Task: estimate the r2SCAN+rVV10 result for SnOS [C2/c].
Answer: volume 18.8 Å³ per atom

Q: What does MACE-MPA-0+D3(BJ) (machine-learned potential) give for Rb2In2As2O [C2/m]?
A: The volume is 26.6 Å³ per atom.

Q: What does TM give for Pb2SnSiSb4 [I-4] (1.5 GPa)?
A: The volume is 26.4 Å³ per atom.

Task: estimate the BLYP result for CsNbB2O6 [Pmn21].
Answer: volume 15.8 Å³ per atom
In experiments on it, the volume is 14.58 Å³/atom (diffraction).

Task: estimate the r2SCAN meta-GGA result for Ca2Pd4SnSb3 [P-4m2].
Answer: volume 22.4 Å³ per atom

Task: estimate the DFT (PBEsol) result for La2PdIrMg4 [Amm2].
Answer: volume 22.7 Å³ per atom

Q: What does MACE-MPA-0 (machine-learned potential) give for CoB (cobalt monoboride) [Pnma] ((001)-plane biaxial strain: +1.6%)?
A: The volume is 7.9 Å³ per atom.
When unstrained CoB (Pnma) is measured, the volume is 7.86 Å³/atom (diffraction).

Task: estimate the r2SCAN+rVV10 result for Na2YNpSe4 [P2/m].
Answer: volume 25.9 Å³ per atom

Task: estimate the r2SCAN meta-GGA result for Ba2Sc2O5 [Pbam].
Answer: volume 15.6 Å³ per atom

Q: What does r2SCAN+rVV10 give for BaEuMgBi2 [Cmc21]?
A: The volume is 35.7 Å³ per atom.

Q: What does r2SCAN+D3(BJ) give for Mo2VReS8 [Imm2] (+1.2% biaxial strain in the (010) plane)?
A: The volume is 17.9 Å³ per atom.

Task: estimate the r2SCAN meta-GGA result for YCo2SiB [I4mm].
Answer: volume 12.9 Å³ per atom

Q: What does r2SCAN+D3(BJ) give for MgIn2SnO6 [P-3m1]?
A: The volume is 12.7 Å³ per atom.

Q: What does DFT-LDA give for KHClI [Pm] (at 8 GPa)?
A: The volume is 21.1 Å³ per atom.

Task: estimate the r2SCAN meta-GGA result for CaMg5 [P6/mmm].
Answer: volume 26.6 Å³ per atom

Q: What does AM05 give for La2MgZnN [P4/mmm] (4.5 GPa)?
A: The volume is 20.9 Å³ per atom.

Q: What does DFT-LDA give for La2SbAs [R-3m]?
A: The volume is 30.3 Å³ per atom.

Task: estimate the DFT (PBEsol) result for Sn8GaN4 [I4/m].
Answer: volume 19.9 Å³ per atom

Task: estimate the r2SCAN meta-GGA result for Ba2RhAuGe [P4/nmm].
Answer: volume 31.2 Å³ per atom

Q: What does PET-OMat-S (machine-learned potential) give for Zr8Rh2FeNi [P422] (1 + 1 superlattice)?
A: The volume is 19.4 Å³ per atom.

Task: estimate the r2SCAN meta-GGA result for Mg5NiAu6 [Immm].
Answer: volume 16.8 Å³ per atom

Q: What does r2SCAN meta-GGA give for In2S (indium(I) sulfide) [P-3m1]?
A: The volume is 25.5 Å³ per atom.

Q: What does DFT (PBEsol) give for Cu2ScAlSe4 [I-42m]?
A: The volume is 22.4 Å³ per atom.

Q: What does HISS give for LiK2BiF6 [R-3]?
A: The volume is 15.7 Å³ per atom.

Q: What does rev-vdW-DF2 give for MAX-phase Mo2GaC?
A: The volume is 13.2 Å³ per atom.

Q: What does r2SCAN+rVV10 give for Cs3Cu3P2 [R-3m]?
A: The volume is 27.9 Å³ per atom.

Q: What does PET-OMAD-S+D3(BJ) (machine-learned potential) give for C2ClNO [P-1] (1.5 GPa)?
A: The volume is 14.6 Å³ per atom.

Q: What does r2SCAN meta-GGA give for CsBiZnF6 [P-31c]?
A: The volume is 20.9 Å³ per atom.

Q: What does HISS give for Mg3PtPd2 [P4/mmm]?
A: The volume is 15.6 Å³ per atom.

Q: What does MACE-MPA-0 (machine-learned potential) give for YOsH6 [R-3m] (remark: doubtful: it relaxed to a cell whose proportions differ from the given one's by over 8%)?
A: The volume is 8.1 Å³ per atom.

Task: estimate the r2SCAN+rVV10 result for Ni5SiSe2 [I4/mmm].
Answer: volume 13.9 Å³ per atom

Q: What does r2SCAN+rVV10 give for BaSrMgAs2 [Cmc21]?
A: The volume is 30.1 Å³ per atom.